Within r2SCAN meta-GGA, trigonal CaZn₂P₂ (0001) [P-3m1, no. 164] (Zn termination above P) is found to have an outer atoms move out from slab middle (Zn) of -0.24 Å.

Within r2SCAN meta-GGA, orthorhombic SrLa₃O₄Se₃ [Amm2, no. 38] is found to have a width of hyperbolic range of 1.24 eV and a mean interband ε2 from 800 to 2500 nm of 4.7.

Experiment gives PdSe (P42/mbc) at ambient pressure a volume of 19.50 Å³/atom (153 K, diffraction). tetragonal palladium monoselenide [P4₂/mmc, no. 131] (pressurized to 1.5 GPa) was studied in PET-OMat-S (machine-learned potential), where its volume equals 22.0 Å³ per atom.

Ag2SiTeS4 [P1] was studied in r2SCAN+rVV10, where its energy above hull equals 59 meV/atom, its cohesive energy equals 3.54 eV/atom, its density equals 4.77 g/cm³ and its formation energy with spin-orbit coupling equals -0.288 eV/atom.

GaAl5P5As [Cm] was studied in r2SCAN meta-GGA, where its static permittivity equals 10.0.

Within r2SCAN meta-GGA, orthorhombic CaLaAl₃O₇ [Cmm2, no. 35] is found to have an elastic constant (C44) of 47.2 GPa, an elastic constant (C55) of 45.2 GPa and an elastic constant (C66) of 59.1 GPa.

Within r2SCAN meta-GGA, monoclinic Fe₃NiSb₄ [P2/m, no. 10] is found to have an energy of formation of 0.02 eV per atom.

Fm-3m Al(100) on P-3m1 Pr2O2Se(01-11) was studied in r2SCAN+rVV10 with HSE06 band edges (remark: this method failed a lab check: a barrier's change between two metals on one substrate; 4f levels left out), where its electron barrier equals 0.802 eV and its hole barrier equals 2.20 eV.

hexagonal CaMg₃Ag₂ [P6₃/mmc, no. 194] was studied in r2SCAN meta-GGA, where its width of hyperbolic range equals 0.00 eV and its mean interband ε2 from 800 to 2500 nm equals 29.

Within r2SCAN+rVV10, rhombohedral PtAgBi₆ [R-3, no. 148] is found to have a volume of 28.3 Å³ per atom.

monoclinic TaPt₂Se₄STe [Cm, no. 8] was studied in DFT (PBEsol), where its volume equals 21.4 Å³ per atom.

Within HSE06 hybrid DFT, the (100) surface of Sr2CuTeO6 [I4/m] (ending in 2 O over Sr2CuTeO2, from the bulk band edges) is found to have a surface electron affinity of 3.75 eV.

TiPd4Pt [Cmmm] was studied in r2SCAN meta-GGA, where its interband ε2 (3 eV) equals 20 and its interband ε2 (5 eV) equals 5.3.

Within HSE06 hybrid DFT, Cs3La2PuS6 [C2/m] is found to have a theoretical least direct gap of 2.69 eV.

Within r2SCAN meta-GGA, cubic Ba₃Ni₄In₄ [I-43m, no. 217] is found to have an energy of formation of -0.28 eV per atom.

Within r2SCAN meta-GGA, tetragonal La₃Mg [I4/mmm, no. 139] is found to have a mean Bader basin volume (La) of 35.0 Å³ and a mean Bader basin volume (Mg) of 29.1 Å³.

Within r2SCAN meta-GGA, orthorhombic BaNi₅Sb₃ [Cmcm, no. 63] is found to have an energy of formation of -0.38 eV per atom.

Within r2SCAN+U, Hf2V2O9 [Cmce] is found to have a theoretical least direct gap of 3.46 eV.

hexagonal WRe₄C₂N [P-6m2, no. 187] was studied in r2SCAN meta-GGA, where its volume equals 11.2 Å³ per atom.

Within r2SCAN+rVV10 with HSE06 band edges, orthorhombic Sb₂S₃ (101) deposited on B1 LiF (100) is found to have a valence offset (film less substrate) of 3.29 eV and a conduction offset (film less substrate) of -6.78 eV.

Within r2SCAN meta-GGA, hexagonal HfPtSi [P-62m, no. 189] is found to have a lowest optical phonon at the zone centre (negative if imaginary) of 57.66 cm⁻¹.

Within r2SCAN meta-GGA, tetragonal Pt₅Zn₄Al [P4/mmm, no. 123] is found to have an energy of formation of -0.73 eV per atom.

Within r2SCAN meta-GGA, triclinic Ag₃₂Cu₁₅Ge₂O₄(PO₄)₁₅ [P1, no. 1] is found to have a net moment of 0.00 μB per atom.

Tutton salt (NH₄)₂Be₂NiF₈·6H₂O was studied in r2SCAN+U+rVV10, where its field gradient Vzz (N) equals -0.38 ×10²¹ V/m², its field gradient's asymmetry (N) equals 0.15, its quadrupole coupling size (N) equals 0.186 MHz, its highest NQR line (N) equals 0.146 MHz, its field gradient Vzz (Be) equals -0.06 ×10²¹ V/m² and its field gradient's asymmetry (Be) equals 0.60.